{"formula": "NbSi2 (0001) [P6_222]/CsICl2 (01-12) [R-3m] interface", "xc": "r²SCAN+rVV10 with HSE06 band edges", "remark": "this method failed a lab check: a barrier's change between two metals on one substrate", "electron injection barrier [eV]": 1.69, "hole injection barrier [eV]": 1.52}
{"formula": "BP (111)B [F-43m] on a MoS2 (0001) [R3m] substrate", "xc": "r²SCAN+rVV10", "work of interfacial separation [J m-2]": 0.46, "closest atomic contact across the interface [Å]": 3.28, "dipole potential step across the interface [eV]": 0.22}
{"formula": "Mg2CoSe3", "sg": "Imm2", "xc": "r²SCAN+rVV10", "largest local moment [μ_B]": 2.39, "saturation magnetization [T]": 0.00, "energy by which FM order is favored over the best competing order [meV per magnetic atom]": -41}
{"formula": "CuInTe2", "sg": "I-42d", "lab value": "band gap = 0.95 eV", "xc": "MS-PBEl", "theoretical electronic band gap [eV]": 0.21}
{"formula": "Co3NiAg2Sb8", "sg": "Cm", "xc": "DFT-HSE06", "theoretical electronic band gap [eV]": 0.00}
{"formula": "indium orthoniobate", "sg": "C2/m", "case": "N_O center, 4i site at (0.25, 0, 0.65), under the growth conditions most favorable for the defect", "xc": "r²SCAN with HSE06 band edges", "formation energy with the Fermi level at midgap [eV]": 2.31}
{"formula": "BaZn2Si2O7", "sg": "Cmcm", "case": "Li_Zn center, optimal growth conditions for forming the defect", "xc": "r²SCAN with HSE06 band edges", "remark": "further charges may be stable", "formation energy with the Fermi level at midgap [eV]": 0.55}
{"formula": "Y3Ni2AgAl3", "sg": "P-62m", "xc": "OFR2", "remark": "doubtful: it includes the strain energy of another functional's geometry", "formation energy per atom [eV/atom]": -0.52}
{"formula": "Hg3RuO2F6", "sg": "P-3m1", "xc": "r²SCAN+rVV10", "average Bader charge of Hg [e]": 1.18, "average Bader charge of Ru [e]": 2.21, "average Bader charge of O [e]": -0.90, "average Bader charge of F [e]": -0.66}
{"formula": "C", "sg": "Fd-3m", "case": "P on C's site next to Si on C's site", "xc": "DFT-r2SCAN", "remark": "the host may rearrange around P_C–Si_C(-3)", "metastable transition level ε(2−/3−) measured from the VBM [eV]": 4.32}
{"formula": "CeRu2Si2", "sg": "I4/mmm", "lab value": "band gap = 0 eV (a metal, no gap)", "xc": "DFT-HSE06", "theoretical electronic band gap [eV]": 0.00}
{"formula": "In5PAs4", "sg": "I-4m2", "lab value": "InAs0.8P0.2 (alloy, F-43m): thermal conductivity = 0.15 W/(cm K) (polycrystal, 300 K, melt-grown)", "xc": "PET-OMAD-S (machine-learned potential)", "lowest ω_opt(Γ) (< 0 if imaginary) [cm-1]": 43.40, "average κ_L at 300 K [W m⁻¹ K⁻¹]": 17.21, "lattice thermal conductivity perpendicular to the c axis at 300 K [W m⁻¹ K⁻¹]": 19.12, "Tr(κ_L)/3 at 300 K with zero isotopic mass variance [W m⁻¹ K⁻¹]": 17.24}